Simulation summary

We ran r2SCAN+rVV10 on AgBi3Te5 (C2/m) and found that its stiffness coefficient c11 is 49.2 GPa, its stiffness coefficient c12 is 29.2 GPa, its stiffness coefficient c13 is 29.2 GPa, its stiffness coefficient c22 is 65.5 GPa, its stiffness coefficient c23 is 22.6 GPa and its stiffness coefficient c33 is 65.6 GPa.
We ran r²SCAN on BaNi3Ga2 (P6/mmm) and found that its stiffness coefficient c11 is 144 GPa, its stiffness coefficient c12 is 60.6 GPa, its stiffness coefficient c13 is 77.5 GPa, its stiffness coefficient c33 is 179 GPa and its stiffness coefficient c44 is 49.7 GPa.
We ran r²SCAN on Sc6Mg5In (Cmmm) and found that its stiffness coefficient c11 is 121 GPa, its stiffness coefficient c12 is -2.2 GPa, its stiffness coefficient c13 is 45.9 GPa, its stiffness coefficient c22 is 122 GPa, its stiffness coefficient c23 is 44.7 GPa and its stiffness coefficient c33 is 77.2 GPa.
We ran r2SCAN+rVV10 on CAs2O5 (P1) and found that its stiffness coefficient c44 is 28.8 GPa, its stiffness coefficient c55 is 23.6 GPa, its stiffness coefficient c66 is 27.6 GPa, its stiffness coefficient c14 is 6.4 GPa, its stiffness coefficient c15 is 7.1 GPa and its stiffness coefficient c16 is 11.0 GPa.
We ran r²SCAN on barium silver tin sulfide (BaAg2SnS4) (I222) and found that its stiffness coefficient c11 is 93.5 GPa, its stiffness coefficient c12 is 36.4 GPa, its stiffness coefficient c13 is 28.5 GPa, its stiffness coefficient c22 is 46.4 GPa, its stiffness coefficient c23 is 22.8 GPa and its stiffness coefficient c33 is 50.5 GPa.
We ran r²SCAN on Ca2Mg2As2O (I4/mmm) and found that its stiffness coefficient c11 is 146 GPa, its stiffness coefficient c12 is 47.8 GPa, its stiffness coefficient c13 is 29.2 GPa, its stiffness coefficient c33 is 139 GPa, its stiffness coefficient c44 is 46.4 GPa and its stiffness coefficient c66 is 77.9 GPa.
When BaSbBr (P2_1/m) is calculated with r2SCAN+rVV10, the stiffness coefficient c44 is 17.8 GPa, the stiffness coefficient c55 is 18.6 GPa, the stiffness coefficient c66 is 35.0 GPa, the stiffness coefficient c15 is 2.1 GPa, the stiffness coefficient c25 is -0.1 GPa and the stiffness coefficient c35 is -0.7 GPa.
We ran r²SCAN on YbHgSn (P63mc) and found that its stiffness coefficient c11 is 94.0 GPa, its stiffness coefficient c12 is 62.1 GPa, its stiffness coefficient c13 is 29.9 GPa, its stiffness coefficient c33 is 72.7 GPa and its stiffness coefficient c44 is 37.0 GPa.
When MgZn2 (P63/mmc) is measured, the C11 is 107.3 GPa (single crystal, single-crystal measurement), the C12 is 45.45 GPa, the C13 is 27.4 GPa (single crystal, single-crystal measurement), the C33 is 126.4 GPa (single crystal, single-crystal measurement) and the C44 is 27.7 GPa (single crystal, single-crystal measurement). When C14 Laves phase MgZn2 is calculated with r²SCAN, the stiffness coefficient c11 is 136 GPa, the stiffness coefficient c12 is 57.2 GPa, the stiffness coefficient c13 is 35.0 GPa, the stiffness coefficient c33 is 155 GPa and the stiffness coefficient c44 is 38.3 GPa.
When Ca5Te4Se (Immm) is calculated with r2SCAN+rVV10, the stiffness coefficient c44 is 21.9 GPa, the stiffness coefficient c55 is 42.5 GPa and the stiffness coefficient c66 is 22.2 GPa.
We ran r2SCAN+rVV10 on Mg(H2PO4)2·2H2O (P2_1/c) and found that its stiffness coefficient c44 is 42.6 GPa, its stiffness coefficient c55 is 27.0 GPa, its stiffness coefficient c66 is 29.1 GPa, its stiffness coefficient c15 is -10.1 GPa, its stiffness coefficient c25 is -6.4 GPa and its stiffness coefficient c35 is -17.3 GPa.
We ran r²SCAN on calcium indium fluoride (CaIn2F6) (C2/c) and found that its stiffness coefficient c46 is -1.7 GPa.
When In3SbO7 (Cmcm) is calculated with r²SCAN, the stiffness coefficient c11 is 246 GPa, the stiffness coefficient c12 is 104 GPa, the stiffness coefficient c13 is 156 GPa, the stiffness coefficient c22 is 332 GPa, the stiffness coefficient c23 is 112 GPa and the stiffness coefficient c33 is 323 GPa.
We ran r2SCAN+rVV10 on SnSbTe2 (P4/mmm) and found that its stiffness coefficient c11 is 71.3 GPa, its stiffness coefficient c12 is 67.6 GPa, its stiffness coefficient c13 is 14.3 GPa, its stiffness coefficient c33 is 123 GPa, its stiffness coefficient c44 is 0.3 GPa and its stiffness coefficient c66 is 48.2 GPa.
We ran r2SCAN+rVV10 on C10H6Cl4O2P2 (P2_1) and found that its stiffness coefficient c46 is 1.8 GPa.
We ran r²SCAN on Y4GaPSe2 (P2/m) and found that its stiffness coefficient c44 is 63.1 GPa, its stiffness coefficient c55 is 59.8 GPa, its stiffness coefficient c66 is 46.9 GPa, its stiffness coefficient c15 is -14.4 GPa, its stiffness coefficient c25 is 21.4 GPa and its stiffness coefficient c35 is 1.0 GPa.
We ran r²SCAN on Ba2ZnB6O12 (P-1) and found that its stiffness coefficient c44 is 13.8 GPa, its stiffness coefficient c55 is 9.8 GPa, its stiffness coefficient c66 is 45.6 GPa, its stiffness coefficient c14 is -0.2 GPa, its stiffness coefficient c15 is 2.0 GPa and its stiffness coefficient c16 is 2.1 GPa.
We ran r²SCAN on Cu6OF11 (P1) and found that its stiffness coefficient c24 is -3.4 GPa, its stiffness coefficient c25 is -0.6 GPa, its stiffness coefficient c26 is -23.2 GPa, its stiffness coefficient c34 is -5.5 GPa, its stiffness coefficient c35 is -2.8 GPa and its stiffness coefficient c36 is -4.7 GPa.
When Mg2PdAu intermetallic (P4/mmm) is calculated with r²SCAN, the stiffness coefficient c11 is 160 GPa, the stiffness coefficient c12 is 43.4 GPa, the stiffness coefficient c13 is 91.3 GPa, the stiffness coefficient c33 is 114 GPa, the stiffness coefficient c44 is 61.6 GPa and the stiffness coefficient c66 is 15.5 GPa.
When Ba5Ga2Se8 (Cmce) is calculated with r2SCAN+rVV10, the stiffness coefficient c44 is 16.2 GPa, the stiffness coefficient c55 is 22.8 GPa and the stiffness coefficient c66 is 24.2 GPa.
We ran r2SCAN+U on magnesium iron oxide (Mg4FeO5) (P-1) and found that its stiffness coefficient c24 is 4.1 GPa, its stiffness coefficient c25 is 3.2 GPa, its stiffness coefficient c26 is -5.9 GPa, its stiffness coefficient c34 is 18.0 GPa, its stiffness coefficient c35 is -7.3 GPa and its stiffness coefficient c36 is -3.3 GPa.
When TaMnRuPt intermetallic (Pmmm) is calculated with r²SCAN, the stiffness coefficient c44 is 133 GPa, the stiffness coefficient c55 is 116 GPa and the stiffness coefficient c66 is 123 GPa.
When Ni3Sb4O6F6 (I-43m) is calculated with r2SCAN+U, the stiffness coefficient c11 is 144 GPa, the stiffness coefficient c12 is 54.3 GPa and the stiffness coefficient c44 is 32.1 GPa.
We ran r²SCAN on Y3Pd2Zn3 intermetallic (P-62m) and found that its stiffness coefficient c11 is 100 GPa, its stiffness coefficient c12 is 64.4 GPa, its stiffness coefficient c13 is 63.6 GPa, its stiffness coefficient c33 is 110 GPa and its stiffness coefficient c44 is 31.7 GPa.
We ran r²SCAN on Sc4NiIr2Zn intermetallic (R-3m) and found that its stiffness coefficient c11 is 214 GPa, its stiffness coefficient c12 is 104 GPa, its stiffness coefficient c13 is 92.1 GPa, its stiffness coefficient c33 is 224 GPa, its stiffness coefficient c44 is 47.9 GPa and its stiffness coefficient c14 is -13.4 GPa.
We ran r²SCAN on CuInO(PO4) (Pnma) and found that its stiffness coefficient c11 is 179 GPa, its stiffness coefficient c12 is 95.1 GPa, its stiffness coefficient c13 is 116 GPa, its stiffness coefficient c22 is 270 GPa, its stiffness coefficient c23 is 110 GPa and its stiffness coefficient c33 is 223 GPa.
When strontium silicide (Sr5Si6) (Cmmm) is calculated with r²SCAN, the stiffness coefficient c11 is 104 GPa, the stiffness coefficient c12 is 26.0 GPa, the stiffness coefficient c13 is 28.8 GPa, the stiffness coefficient c22 is 93.8 GPa, the stiffness coefficient c23 is 26.3 GPa and the stiffness coefficient c33 is 91.1 GPa.
When LaIr3Cu2 intermetallic (P6/mmm) is calculated with r²SCAN, the stiffness coefficient c11 is 306 GPa, the stiffness coefficient c12 is 167 GPa, the stiffness coefficient c13 is 123 GPa, the stiffness coefficient c33 is 301 GPa and the stiffness coefficient c44 is 80.4 GPa.
When magnesium zinc oxide (MgZnO2) (Pmc2_1) is calculated with r²SCAN, the stiffness coefficient c11 is 209 GPa, the stiffness coefficient c12 is 114 GPa, the stiffness coefficient c13 is 103 GPa, the stiffness coefficient c22 is 201 GPa, the stiffness coefficient c23 is 102 GPa and the stiffness coefficient c33 is 185 GPa.
We ran r²SCAN on In2AsSe (R-3m) and found that its stiffness coefficient c11 is 115 GPa, its stiffness coefficient c12 is 41.3 GPa, its stiffness coefficient c13 is 44.5 GPa, its stiffness coefficient c33 is 112 GPa, its stiffness coefficient c44 is 36.1 GPa and its stiffness coefficient c14 is 2.5 GPa.
We ran r²SCAN on Ti2TaPt intermetallic (Ama2) and found that its stiffness coefficient c11 is 348 GPa, its stiffness coefficient c12 is 110 GPa, its stiffness coefficient c13 is 109 GPa, its stiffness coefficient c22 is 320 GPa, its stiffness coefficient c23 is 159 GPa and its stiffness coefficient c33 is 320 GPa.
We ran r²SCAN on barium zinc vanadium oxide (BaZn2V2O8) (R-3) and found that its stiffness coefficient c15 is 9.2 GPa.